{"formula": "SnGeO4", "sg": "Pmn21", "xc": "DFT-r2SCAN", "computed energy gap [eV]": 1.9}
{"formula": "trigonal TiHf₃C₂S₂", "sg": "P-3m1, no. 164", "xc": "OFR2", "computed energy gap [eV]": 0.0}
{"formula": "Ca2MnSe3", "sg": "Cmcm", "case": "spins ferromagnetic", "xc": "DFT-HSE06", "computed energy gap [eV]": 2.1}
{"formula": "monoclinic Ca₂N₂Cl", "sg": "C2/c, no. 15", "xc": "DFT-HSE06", "computed energy gap [eV]": 0.0}
{"formula": "phase III potassium nitrate", "xc": "DFT-HSE06", "computed energy gap [eV]": 5.1}
{"formula": "monoclinic AcLi₂BSe₃S", "sg": "Cm, no. 8", "xc": "SCAN+rVV10", "computed energy gap [eV]": 1.8}
{"formula": "monoclinic VUCl₆", "sg": "C2/m, no. 12", "xc": "DFT-HSE06", "computed energy gap [eV]": 2.3}
{"formula": "monoclinic Cu₂Ba₂Te₂Se", "sg": "C2/m, no. 12", "xc": "DFT-HSE06", "computed energy gap [eV]": 1.7}
{"formula": "rhombohedral RhAgLi₂Cl₆", "sg": "R3, no. 146", "xc": "DFT-HSE06", "computed energy gap [eV]": 3.0}
{"formula": "K2MgTe2", "sg": "Ibam", "xc": "DFT-HSE06", "computed energy gap [eV]": 3.3}
{"formula": "rhombohedral VAl₃O₆", "sg": "R3, no. 146", "xc": "r²SCAN+U", "computed energy gap [eV]": 1.8}
{"formula": "Cs2HgCdCl6", "sg": "Fm-3m", "xc": "DFT-HSE06", "computed energy gap [eV]": 1.7}
{"formula": "orthorhombic PrRb₂Cl₅", "sg": "Pnma, no. 62", "xc": "r²SCAN+rVV10", "remark": "4f levels left out", "computed energy gap [eV]": 5.3}
{"formula": "rhombohedral AlSiS", "sg": "R-3m, no. 166", "xc": "r²SCAN+D4", "computed energy gap [eV]": 1.1}
{"formula": "Ba2RuZnO6", "sg": "Fm-3m", "xc": "DFT-PBEsol", "remark": "not the ground state", "computed energy gap [eV]": 0.0}
{"formula": "trigonal SnSrF₆", "sg": "P312, no. 149", "case": "[11-20]–[1-100] shear strain: +3.6%", "xc": "r²SCANh", "computed energy gap [eV]": 7.7}
{"formula": "tetragonal Cu₂K₃Br₂Cl₅", "sg": "I4/mmm, no. 139", "xc": "DFT-HSE06", "computed energy gap [eV]": 0.0}
{"formula": "orthorhombic AuAgSrBa", "sg": "Amm2, no. 38", "xc": "DFT-r2SCAN", "computed energy gap [eV]": 0.0}
{"formula": "Ca2YbSb2", "sg": "P-3m1", "xc": "r²SCAN+rVV10", "computed energy gap [eV]": 0.1}
{"formula": "monoclinic C₆H₁₂O₄", "sg": "P2/c, no. 13", "xc": "DFT-HSE06", "computed energy gap [eV]": 6.8}
{"formula": "monoclinic NiRhHg₂Mg₂", "sg": "C2, no. 5", "xc": "DFT-HSE06", "computed energy gap [eV]": 0.0}
{"formula": "layered Li2MnO3", "sg": "C2/m", "xc": "DFT-HSE06", "computed energy gap [eV]": 4.1, "expt.": "band gap = 2.17 eV (powder, diffuse reflectance)"}
{"formula": "trigonal Ir₂Sr₅O₉", "sg": "P321, no. 150", "xc": "DFT-HSE06", "computed energy gap [eV]": 1.4}
{"formula": "Au7Sn2Ge2", "sg": "C2/m", "xc": "DFT-r2SCAN", "computed energy gap [eV]": 0.0}
{"formula": "trigonal OsNiRaO₆", "sg": "P312, no. 149", "xc": "r²SCAN+U", "computed energy gap [eV]": 0.6}
{"formula": "Ba2SnGeO6", "sg": "P63/mmc", "xc": "DFT-r2SCAN", "computed energy gap [eV]": 1.8}
{"formula": "rhombohedral TaInMn₂O₆", "sg": "R3, no. 146", "xc": "DFT-HSE06", "computed energy gap [eV]": 3.7}
{"formula": "Nb2MoAl", "sg": "P42/mmc", "case": "on the lattice of V2MoAl", "xc": "SCAN+rVV10", "computed energy gap [eV]": 0.0}
{"formula": "orthorhombic Ba₆SiGeO₂", "sg": "Imm2, no. 44", "case": "under 2 GPa", "xc": "DFT (LDA)", "computed energy gap [eV]": 0.0}
{"formula": "orthorhombic MnBa₂Se₄", "sg": "Pnma, no. 62", "xc": "DFT-HSE06", "computed energy gap [eV]": 0.0}
{"formula": "PbSb2O6-type strontium metaantimonate", "xc": "PBE0@PBE", "computed energy gap [eV]": 5.5, "expt.": "band gap = 5.0 eV (powder, optical)"}
{"formula": "orthorhombic HgPdYGe₂", "sg": "F222, no. 22", "xc": "DFT-PBEsol", "computed energy gap [eV]": 0.0}